Computed values

compound  symmetry  theory  result  measured
Mg2CdSeS2  #36  r²SCAN+rVV10  heat capacity at constant volume (50 K) 39.6 J/(mol K); heat capacity at constant volume (100 K) 79.8 J/(mol K); heat capacity at constant volume (200 K) 121.2 J/(mol K); heat capacity at constant volume (298 K) 135.6 J/(mol K); heat capacity at constant volume (600 K) 145.8 J/(mol K); heat capacity at constant volume (1000 K) 148.2 J/(mol K)  -
Ti5CN4  #166  a learned potential, quasi-harmonic to first order, at constant pressure, on a structure that the potential relaxed and DFT didn't  constant-pressure heat capacity at 300 K from a machine-learning potential 181 J/(mol K)  -
Cr2AlC MAX phase  P63/mmc  PBEsol+DMFT at 600 K with a fixed double counting, paramagnetic  PM-state E_gap (DMFT) 0.0 eV; m*/m_band (DMFT) 1.46; γ_DMFT per f.u. 10.7 mJ/(mol K²); instantaneous local moment from dynamical mean-field theory 1.988 μB; local magnetic moment at long times in dynamical mean-field theory 0.44 μB  band gap = 0 eV (a metal, no gap), Sommerfeld coefficient = 17.148 mJ/(mol K²) (Cr2AlC type, specific heat)
Pt2Al3 with Ga on 3 of 12 Al sites  -  r²SCAN  reaction volume change ΔV/V_0 (elements → compound) -0.900 %; ΔH_f -0.976 eV/atom; energy above the convex hull of competing phases 0.0085 eV/atom  -